Computed values

At the r2SCAN+U+rVV10 level, Na6Mn3Cl14 [P3] shows a VB effective density of states at 300 K of 6.9e+20 per cm³, an E(VB) − E(VB−1) in the spin channel of the valence-band maximum of 0.00 eV and a depth of the opposite-spin valence-band top below the VBM of 0.50 eV.

According to r²SCAN, La2Au4Ga3Ge [P-4m2] has a N(EF) of 0.46 per eV per atom.

According to r2SCAN with HSE06 band edges, a N substitutional on S in lisiguangite (BiCuPtS3) (4a site, fractional coordinates 0.24, 0.13, 0.91, growth limit where the defect forms most readily) has a defect formation energy at the valence band maximum (q = +1) of 3.62 eV, a defect formation energy at the valence band maximum (q = 0) of 3.61 eV and a defect formation energy at the valence band maximum (q = -1) of 3.62 eV.

At the r²SCAN level, Ca2ZrO4 [Pbam] (T = 300 K) shows an a-axis phonon thermal conductivity κph of 6.8 W/(m·K), a phonon thermal conductivity along b of 6.4 W/(m·K) and a κL,c of 13 W/(m·K).

According to r2SCAN+U+rVV10, VF3·2H2O [P21/c] has a 2p orbital population per F atom (occupied states) of 5.6 and a VBM-referenced center of mass of the occupied F 2p partial DOS of -4.78 eV.

At the HSE level, CaBiSe3 [C2/m] shows a volume of 31.5 Å3/atom.

At the r2SCAN + spin-orbit coupling level, electrons in Ag2CuAsO4 [P1] (remark: The undoped crystal's own electrons and holes change the coefficient by 10 μV/K or more up to 10¹⁸ per cm³ at 300 K, up to 10¹⁹ at 600 K and up to 10²⁰ at 900 K, and the second set's often at heavier doping and lower temperature too. Those values hang on the gap, and on giving electrons and holes the same relaxation time. r2SCAN usually makes a gap too narrow. HSE06 gives these bands a gap of 1.07 eV) shows a thermopower at 900 K for a doping level of 1e+18 cm⁻³ of -183 μV K⁻¹, a thermopower at 900 K for a doping level of 1e+19 cm⁻³ of -189 μV K⁻¹, a thermopower at 900 K for a doping level of 1e+20 cm⁻³ of -202 μV K⁻¹ and a thermopower at 900 K for a doping level of 1e+21 cm⁻³ of -73 μV K⁻¹.

According to r2SCAN+rVV10 shifted to the HSE06 gap, Sb3O6TeCl [Cm] has a long-wavelength refractive index of 1.93, a clamped-ion dielectric permittivity ε(∞) of 3.74, a refractive index n (λ = 589 nm) of 2.00, a static electronic birefringence of 0.175, a double refraction for 589 nm light of 0.200 and a reciprocal dispersive power of 21.

At the r2SCAN with HSE06 band edges level, a missing Cu atom in orthorhombic Cu3AsS4 (2a site, fractional coordinates 0, 0.16, 0, growth limit where the defect forms most readily) (remark: further charges may be stable) shows a defect formation energy at the valence band maximum (q = -1) of 0.52 eV.

At the r²SCAN level, Tl2HfF6 [P-3m1] shows a convex hull distance ΔE_hull of 10 meV per atom, a cohesive energy (E_coh) of 4.92 eV atom⁻¹, a calculated density of 7.51 g/cm^3 and a formation enthalpy with spin-orbit coupling of -3.119 eV atom⁻¹.

At the r²SCAN level, TiNb3Ga2 [Cmmm] shows an unscreened plasma energy of the conduction electrons of 3.74 eV, a minimum unscreened plasma energy over polarizations of 3.14 eV, an energy of the lowest plasmon mode of 18.65 eV, a solar-weighted absorptance of an optically thick sample of 39 %, a fraction of daylight transmitted by a 10-nm-thick film of 21 % and a width of the hyperbolic region of 0.00 eV.

At the r²SCAN level, Sr2ZnMoO6 [C2/m] shows a convex hull distance ΔE_hull of 3 meV per atom, a cohesive energy (E_coh) of 5.37 eV atom⁻¹ and a calculated density of 5.78 g/cm^3.

At the r2SCAN+rVV10 level, praseodymium oxyselenide (01-11) deposited on AgLaOS(103) shows a work of separation per unit area of 1.04 J/m², a minimum interfacial distance of 2.39 Å and an interface dipole of 0.01 eV.

According to r²SCAN, Mg4Se3O [Pm-3m] has a volume of 18.0 Å3/atom.

In the lab, CoNi (alloy, Fm-3m) shows a saturation moment per atom of 1.235 μB (magnetic induction). At the r²SCAN level, CoNi [Pmmn] shows a total magnetic moment per atom of 1.29 μ_B/atom.

According to r2SCAN+rVV10, C12H20N2O2S [P21] has a calculated band gap Eg of 4.57 eV.